Simulation summary

With r²SCAN, we obtain for NbSe2 (Fd-3m) a flat-surface solar absorptance of 59 %, a visible light transmittance of a film 200 nm thick of 1 %, a power reflection coefficient at 633 nm of 32 %, a −ε$_1$/ε$_2$ at 633 nm of 0.00 and a reflectivity difference ΔR between polarisations at λ = 633 nm of 0 points.
With Boltzmann equation in r²SCAN, we obtain for BaThO$_3$ (barium thorate) (Pnma) (temperature: 300) an average κ$_L$ (r2SCAN, 300 K) of 2.37 W/m·K.
Calculations on CO$_2$ (carbon dioxide) (P3$_1$21) with PBEsol yield a low-frequency dielectric constant of 8.4. Experiment gives CO2 (Pa-3) a static permittivity of 2.12 (polycrystal, 96% dense, time-domain reflectometry).
Calculations on Ti$_2$ZrVN$_2$ (Amm2) with PET-OMAD-S (machine-learned potential) yield an E$_{form}$ of -1.30 eV/atom.
With r²SCAN+rVV10, we obtain for a (100)-oriented NbTiO$_4$ surface (I-4m2) (7.8 Å film) a density of states N(E) averaged over approximately E$_F$ ± 0.2 eV of 0.157 states/eV per atom.
Calculations on TmIr2B (P6222, No. 180) with PBE yield a density of 15.03 g/cm3, a decomposition energy (negative if stable) of 63 meV atom⁻¹ and a N(E$_F$) of 0.59 per eV per atom.
With r²SCAN, we obtain for Ni$_2$KTe$_2$ (I4/mmm) (remark: the magnetic order is undecided) a maximum local magnetic moment of 0.66 μB, a saturation magnetic polarisation J$_s$ of 0.00 T, an absolute DOS spin polarization at E$_F$ of 0.0 % and a lowest energy among non-FM spin configurations, referenced to FM of -1 meV per magnetic atom.
With Boltzmann equation in PET-MAD (on a structure that the potential relaxed and DFT didn't), we obtain for MgLiAs (F-43m) (temperature: 300) a cutoff MFP giving half of the total lattice thermal conductivity at 300 K by the BTE with a machine-learned force field of 80.2 nm.
With HSE06, we obtain for Sr4SnS5 (I4) a calculated bandgap energy of 2.58 eV.
With r²SCAN, we obtain for RaThO3 (Pnma) an E$_{form}$ of -3.56 eV/atom.
Calculations on TiWMoAl5 (P4/mmm, No. 123) with PBEsol yield a K$_0$ of 145 GPa.
With r²SCAN, we obtain for CoFe2O2F4 (P42/mnm) a volume per atom of 11.0 A^3/atom.
With HSE06, we obtain for Cu$_2$NCl (C2) a calculated bandgap energy of 0.00 eV.
Calculations on BaSi2 (P4332) with PBE yield a net magnetic moment μ of 0.00 μB/atom.
With PBE0, we obtain for zinc-blende SiGe (-1% biaxial strain in the (001) plane) a calculated bandgap energy of 1.63 eV. Measurements on Si0.5Ge0.5 (alloy, amorphous) find an optical gap of 1.43 eV (film, hydrogenated a-Si,Ge:H, about 50 at.% Ge, magnetron sputtered, Tauc plot).
With PBE+D3(BJ), we obtain for a two-dimensional structure of Bi$_2$SeTe$_2$ (two layers, turned 180°, Te over Se) a binding energy per unit area between the two layers of 0.404 J m-2.
Calculations on SnClF (tin(II) chloride fluoride) (Pnma) with r²SCAN+rVV10 yield a volume per atom of 22.8 A^3/atom. Experimentally, it has a volume of 22.59 Å³/atom (diffraction).
Calculations on AlGaP$_2$ (P-4m2) (+3.6% biaxial strain in the (110) plane) with optB88-vdW yield a harmonic mean of the directional hole effective masses of 0.235 m_e, a strain energy of 20.49 meV atom⁻¹ and an average of the two in-plane principal stresses (tension taken as positive) of 4.080 GPa.
With PBE, we obtain for EuO(OH) (europium oxyhydroxide) (R-3m) a density of 5.50 g/cm3, a decomposition energy (negative if stable) of 39 meV atom⁻¹, a cohesion energy of 4.78 eV/atom and a N(E$_F$) of 1.58 per eV per atom.
With r²SCAN+rVV10, we obtain for LuThSb2Te2 (P4mm) a net magnetic moment μ of 0.00 μB/atom.
With LDA, we obtain for YRbTe$_2$ (R-3m) an elastic constant C$_{13}$ of 22.63 GPa, an elastic constant C$_{33}$ of 56.17 GPa, an elastic constant C$_{44}$ of 23.85 GPa, a ν (Hill average) of 0.256, a polycrystalline longitudinal sound velocity of 3.406 km/s and a polycrystalline transverse sound velocity of 1.951 km/s.
With PBE, we obtain for NiMoAs (Pnma) a density of 9.29 g/cm3, a decomposition energy (negative if stable) of 78 meV atom⁻¹, a cohesion energy of 4.84 eV/atom and a N(E$_F$) of 1.01 per eV per atom.
With GW (G0W0@PBE), we obtain for BiRbS$_2$ (R-3m) a calculated smallest direct gap of 2.489 eV.
Calculations on ZnMgO$_2$ (P-6m2) (+1% biaxial strain in the (0001) plane) with PET-MAD-S 1.6 (machine-learned potential) yield a strain energy of 1.699 meV atom⁻¹ and an average of the two in-plane principal stresses (tension taken as positive) of 2.387 GPa.
Calculations on Rb5Mn6F17 (Immm) with r²SCAN+U yield a net magnetic moment μ of 0.00 μB/atom.
With r²SCAN+rVV10, we obtain for half-Heusler SnInLi a shear modulus of elasticity of 29 GPa and an elastic modulus (E) of 71 GPa.
Calculations on YScAu (Pnma) with r²SCAN yield a density of 7.70 g/cm3, a decomposition energy (negative if stable) of -22 meV atom⁻¹, a cohesion energy of 4.59 eV/atom and a N(E$_F$) of 0.61 per eV per atom.
With RPBE, we obtain for a (010)-oriented PdGd surface (Cmcm) (remark: on (010), nearest to Pd) a DFT-RPBE energy of side-by-side N$_2$ dissociation products of -0.74 eV.
With r²SCAN+rVV10, we obtain for Cu$_2$CaSr$_2$ (R-3m) (remark: the magnetic order is undecided) a net magnetic moment μ of 0.04 μB/atom.
With PBEsol, we obtain for a (11-20)-oriented Nb$_2$CN surface (P-6m2) (6.0 Å film) a ⟨d$_{NN}$⟩ of 2.103 Å, a film thickness t from the outermost nuclear positions of 4.256 Å and a shortest interatomic contact of 2.023 Å.
Calculations on Rb2HfI6 (I4/m) with r²SCAN+rVV10 yield an E$_{form}$ of -1.39 eV/atom.
With r²SCAN+rVV10, we obtain for FeNiCs$_2$O$_4$ (Cm) a volume per atom of 17.7 A^3/atom.